Calculated properties

Within r2SCAN meta-GGA, Fe4Nb2Hf2Ge3Si4 (I4/mmm) is found to have a bulk modulus of 170 GPa.
AlZnSrF7 (C2/c) (ion: Mn2+) was studied in a hybrid's calculation of manganese's light (HSE06 ΔSCF on r2SCAN+U's structure, scaled to measurement), where its energy of Mn²⁺'s emission equals 2.4 eV.
NiHgNa2F6 (P21/c) was studied in r2SCAN+U, where its net moment equals 0.00 μB/atom.
Copper diffusing interstitially in rutile tin(IV) oxide (singly positive) was studied in RPA+ on HSE06's orbitals (remark: In this method r2SCAN's two structures are level within 0.03 eV, so they probably aren't its own minimum and saddle, and its own barrier may be higher; this method missed its lab check), where its migration barrier (along [0 0 1]) equals 0.00 eV.
Within r2SCAN meta-GGA, calcium metavanadate (C2/m) is found to have a vibrational free energy (50 K) of 74 meV/atom, a vibrational free energy (100 K) of 72 meV/atom, a vibrational free energy (200 K) of 64 meV/atom, a vibrational free energy (298 K) of 48 meV/atom, a vibrational free energy (600 K) of -34 meV/atom and a vibrational free energy (1000 K) of -198 meV/atom.
Within r2SCAN+U, Fe2Ba3TeO9 (P63mc) is found to have a bulk over shear modulus of 2.10, a longitudinal sound speed of 5.59 km/s, a transverse sound speed of 3.02 km/s, a mean sound speed of 3.37 km/s, a Debye temperature of 419 K and a minimum lattice thermal conductivity of 1.1 W/(m K).
The (010) surface of In4GaTe5 (Immm) (12.3 Å film) was studied in MACE-MPA-0 (machine-learned potential), where its surface energy equals 0.11 J/m2.
Within r2SCAN+U, MgNiO2 (R-3m) (temperature: 300, grain: 20) (remark: without scattering by spins) is found to have a lattice thermal conductivity in its best direction at 300 K by the Boltzmann equation in r2SCAN+U of 26.82 W/(m K), a mean lattice thermal conductivity with one isotope of each element at 300 K by the Boltzmann equation in r2SCAN+U of 26.67 W/(m K), a lattice thermal conductivity along a at 300 K by the Boltzmann equation in r2SCAN+U of 26.82 W/(m K), a lattice thermal conductivity along b at 300 K by the Boltzmann equation in r2SCAN+U of 26.82 W/(m K) and a lattice thermal conductivity along c at 300 K by the Boltzmann equation in r2SCAN+U of 21.78 W/(m K).
Al3IrSc3Ge2 (P-62m) was studied in Eliashberg theory (on r2SCAN's linear response, with PBEsol's spin-orbit correction), where its Sommerfeld coefficient γ in r2SCAN, with any correction for spin-orbit coupling equals 7.30 mJ/(mol K²), its superconducting temperature by anisotropic Eliashberg theory in r2SCAN, with any correction for spin-orbit coupling equals 0.0 K, its electron-phonon coupling λ equals 0.28, its superconducting temperature by isotropic Eliashberg theory equals 0.0 K, its product of λ and the phonons' mean square energy in r2SCAN, with any correction for spin-orbit coupling equals 172 meV² and its logarithmic mean energy of the phonons that couple in r2SCAN, with any correction for spin-orbit coupling equals 21.3 meV.
The point defect V_Ca in MgCa2BaSi2O8 (P-3) (in the growth environment that most promotes this defect) was studied in r2SCAN with HSE06 band edges, where its formation energy with Fermi level in mid gap equals -0.35 eV.
ZrMnO3 (R3c) ((0001) in-plane biaxial strain of +0.75%) was studied in DFT (PBEsol), where its net moment equals 0.00 μB/atom.
Within HSE06 hybrid DFT, ordered ZnTe0.2Se0.8 (R3m) is found to have a calculated band gap of 1.45 eV.
The point defect V_O in alpha-quartz germanium(IV) oxide (in the growth environment that most promotes this defect) was studied in r2SCAN with HSE06 band edges (remark: further charges may be stable), where its formation energy with Fermi level in mid gap equals 0.62 eV.
BiSnCa2N (P4/mmm) was studied in r2SCAN meta-GGA, where its electrons per atom (filled shells, Sn 5s) equals 1.7, its band centre from the Fermi level (filled shells, Sn 5s) equals -6.77 eV, its electrons per atom (filled shells, Sn 5p) equals 2.2, its band centre from the Fermi level (filled shells, Sn 5p) equals -3.08 eV, its electrons per atom (filled shells, Bi 6s) equals 1.8 and its band centre from the Fermi level (filled shells, Bi 6s) equals -11.27 eV.
WCu5Si4 (P4/mmm) was studied in r2SCAN meta-GGA, where its energy of formation equals 0.35 eV/atom.
Within HSE06 hybrid DFT, In2Al3GaP4As2 (C2) is found to have a volume of 22.9 Å³/atom.
The point defect Mn_Zn in ZnBa2Si2O7 (C2/c) was studied in HSE06 hybrid DFT, where its transition level above valence band (+2/+1) equals 0.46 eV, its transition level below conduction band (+2/+1) equals 5.46 eV, its transition level above valence band (+1/0) equals 1.84 eV and its transition level below conduction band (+1/0) equals 4.07 eV.
Within r2SCAN+rVV10, CaRb2GeBr6 (Fm-3m) is found to have a mean Bader basin volume (Rb) of 32.8 Å³, a mean Bader basin volume (Ca) of 13.1 Å³, a mean Bader basin volume (Ge) of 16.4 Å³ and a mean Bader basin volume (Br) of 41.4 Å³.
Sn8PtY4 (Pmm2) was studied in r2SCAN meta-GGA, where its permittivity at 633 nm (ε1) equals 0.56 and its permittivity at 633 nm (ε2) equals 22.
Within r2SCAN meta-GGA, Sc2Na2Sb2O (I4/mmm) is found to have a field gradient Vzz (Na) of 0.06 ×10²¹ V/m², a field gradient's asymmetry (Na) of 0.00, a quadrupole coupling size (Na) of 0.154 MHz, a highest NQR line (Na) of 0.077 MHz, a field gradient Vzz (Sc) of -2.78 ×10²¹ V/m² and a field gradient's asymmetry (Sc) of 0.70.
UInCl6 (R-3) was studied in r2SCAN+U, where its nearest neighbours (U–Cl) equals 2.54 Å and its nearest neighbours (In–Cl) equals 3.15 Å.
Within BEEF-vdW, HfWC (P31m) (remark: doubtful: it includes the strain energy of another functional's geometry) is found to have an energy of formation of -0.42 eV/atom.
Within r2SCAN meta-GGA, IrCo2Ti3 (P4/mmm) is found to have a unscreened plasma energy of free electrons of 3.35 eV, a least unscreened plasma energy over polarisations of 2.30 eV, a lowest plasmon of 14.84 eV, a sunlight absorbed by an opaque piece of 47 %, a daylight through a 10 nm film of 19 % and a width of hyperbolic range of 0.00 eV.
full-Heusler AlFe2Ta (Fm-3m) ((110) in-plane biaxial strain of +0.8%) was studied in DFT (PBEsol), where its energy relative to the unstrained cell equals 2.290 meV/atom and its mean in-plane stress, positive in tension equals 3.754 GPa.